Simulation summary

| Formula | Space group | System | Method | Compression modulus [GPa] | experimental value |
|---|---|---|---|---|---|
| As1 B1 Ga1 Sb1 | R3m, rhombohedral | - | MACE-MPA-0 (machine-learned potential) | 72 | - |
| C1 Ge3 | P-4m2, tetragonal | - | revPBE | 81 | - |
| NbRuPtIr | P4mm | - | GGA-PBEsol | 285 | - |
| rock-salt BaSe | Fm-3m, cubic | - | LDA | 44 | bulk modulus = 39.6 GPa (298 K, isothermal) |
| Ir1 K1 Pt1 Sb2 | P4/nmm, tetragonal | - | r²SCAN | 36 | - |
| TiLi2Al | Fm-3m | - | r²SCAN | 62 | - |
| As1 Ba2 Bi3 Mg4 | Cm, monoclinic | - | GGA-PBEsol | 38 | - |
| C1 Mo1 W1 | Pca21, orthorhombic | - | r²SCAN | 330 | - |
| AlB2-type TiB2 | P6/mmm, hexagonal | - | r²SCAN | 261 | bulk modulus = 250 GPa (single crystal, 300 K, rectangular parallelepiped resonance) |
| Ga2AlN3 | P3m1 | - | PET-OMAD-S (machine-learned potential) | 185 | - |
| Na1 S2 Ti1 | R-3m, rhombohedral | - | GGA-PBEsol | 67 | - |
| ordered Mg0.5Cd0.5Te | P3m1, trigonal | - | PET-OMAD-S (machine-learned potential) | 38 | - |
| In4 Ir1 La1 Mg1 | P4/mmm, tetragonal | - | r²SCAN | 75 | - |
| Ag1 Pt1 | P4/mmm, tetragonal | - | GGA-PBEsol | 191 | - |
| calcite-type ZnCO3 | - | - | GGA-PBEsol | 131 | bulk modulus = 124 GPa (compression equation of state) |
| wurtzite InN | P63mc, hexagonal | at 6 GPa | PET-OMAD-S (machine-learned potential) | 160 | InN (wurtzite, P63mc) at ambient pressure: bulk modulus = 125 GPa (X-ray diffraction) |